First-principles data

* matlockite-type calcium hydride chloride: HSE06 computed least direct gap 4.94 eV
* K3Rh(C2O4)2Cl2·4H2O (C2/m), electrons: HSE06 + spin-orbit coupling (remark: The electrons are so heavy that they may hop rather than move in bands, which the calculation assumes) Seebeck coefficient at 300 K (doping 1e+18 per cm³) -731 μV/K, Seebeck coefficient at 300 K (doping 1e+19 per cm³) -532 μV/K, Seebeck coefficient at 300 K (doping 1e+20 per cm³) -333 μV/K, Seebeck coefficient at 300 K (doping 1e+21 per cm³) -121 μV/K
* Sr3CaS4 (Cmmm), holes: r2SCAN + spin-orbit coupling highest power factor over relaxation time (with a coefficient of at least 100 microvolt per K, 300 K) 10 ×10¹⁰ W/(m K² s)
* alpha-dicobalt silicide: r2SCAN permittivity at 633 nm (ε2) 24
* Mn3Sn (No. 194), P = 2 GPa: r2SCAN density of states within about 0.2 eV of the Fermi level 0.763 states/eV per atom, spin polarisation near the Fermi level -50.18 %, largest spin moment on one atom 3.761 μB [measured: Mn3Sn (P63/mmc) at ambient pressure: ordered moment 3 μB (for Mn, by neutron diffraction)]
* Cd3S2Se (Cc), (010) surface, 7.3 Å film: HSEsol computed smallest direct gap 2.371 eV
* Na2Al2TeS3 (No. 5): r2SCAN+rVV10 mean on site force constant (Na) 33 N/m, mean on site force constant (Al) 195 N/m, mean on site force constant (Te) 109 N/m, mean on site force constant (S) 140 N/m
* Na4Y3VO8 (No. 12): r2SCAN+U electron density of states mass 5.4 m_e, effective density of conduction states at 300 K 3.2e+20 per cm³, distance to the next conduction band of its spin 1.08 eV, hole density of states mass 25 m_e, effective density of valence states at 300 K 3.1e+21 per cm³, distance to the next valence band of its spin 0.00 eV
* Y4CuGa3 (No. 123): r2SCAN resistivity times mean free path along worst axis 20.1 ×10⁻¹⁶ Ω m²
* ordered Ta0.5Nb0.5N (No. 51), 3:3 superlattice: r2SCAN-L density of states within about 0.4 eV of the Fermi level 0.186 states/eV per atom
* YCu4P3 (No. 129): r2SCAN colour CIELAB (L*) 75, colour CIELAB (a*) -1, colour CIELAB (b*) -1, colour CIELAB (C*) 1
* amorphous Ta67Hf23Nb10 oxide: r2SCAN with HSE06's shift (remark: a learned potential made the glass) computed Tauc gap 4.516 eV, refractive index at 633 nm 2.087
* La2Ir4ZnSn3 (No. 115): r2SCAN permittivity at 633 nm (ε1) 0.74, permittivity at 633 nm (ε2) 21
* AgPSe3 (No. 12): r2SCAN+rVV10 vibrational free energy (50 K) 29 meV/atom, vibrational free energy (100 K) 22 meV/atom, vibrational free energy (200 K) -4 meV/atom, vibrational free energy (298 K) -41 meV/atom, vibrational free energy (600 K) -195 meV/atom, vibrational free energy (1000 K) -459 meV/atom
* Cs5BiO (Immm): HSE06 with spin-orbit coupling where it matters mean electron mass 0.20 electron masses
* Ti2CrIr2PdAl2 (No. 115): r2SCAN (remark: metallic, and in good metals electrons carry most of the heat) bulk over shear modulus 2.41, longitudinal sound speed 5.49 km/s, transverse sound speed 2.84 km/s, mean sound speed 3.18 km/s, Debye temperature 391 K, minimum lattice thermal conductivity 1.1 W/(m K)
* YSc4S5 (No. 71): r2SCAN daylight through a 10 nm film 77 %, width of hyperbolic range 0.00 eV, mean interband ε2 from 800 to 2500 nm 2.5
* ordered RbBr0.8Cl0.2 (No. 139): r2SCAN+rVV10 mean electron mass 0.40 electron masses
* CoSi(100) [P2_13] grown on RuO2(110) [P4_2/mnm]: r2SCAN+rVV10 work of separation 2.56 J/m², shortest distance across 1.72 Å, contact potential -0.88 eV
* Pt2Si(100) [I4/mmm] grown on Cu2CdSnTe4(103) [I-42m]: r2SCAN+rVV10 shortest distance across 2.42 Å, interface dipole 0.633 eV
* Y2ZnFe3 (R-3m): PBEsol density of states within about 0.2 eV of the Fermi level 0.978 states/eV per atom, spin polarisation near the Fermi level -37.13 %, shear modulus (Hill average) 43.22 GPa, Young's modulus (Hill average) 114.3 GPa, elastic constant C11 176.9 GPa, elastic constant C12 78.04 GPa
* VPt5 (No. 65): HSE06 (remark: without LO-TO splitting) top optical phonon 235 cm⁻¹
* Sr3CaPd (No. 12): r2SCAN interband ε2 (0.5 eV) 70, interband ε2 (0.75 eV) 38, interband ε2 (1 eV) 29, interband ε2 (1.25 eV) 20, interband ε2 (1.5 eV) 13, interband ε2 (2 eV) 5.3
* CaLa4Ir2 (Ima2): r2SCAN volume 33.0 Å³ per atom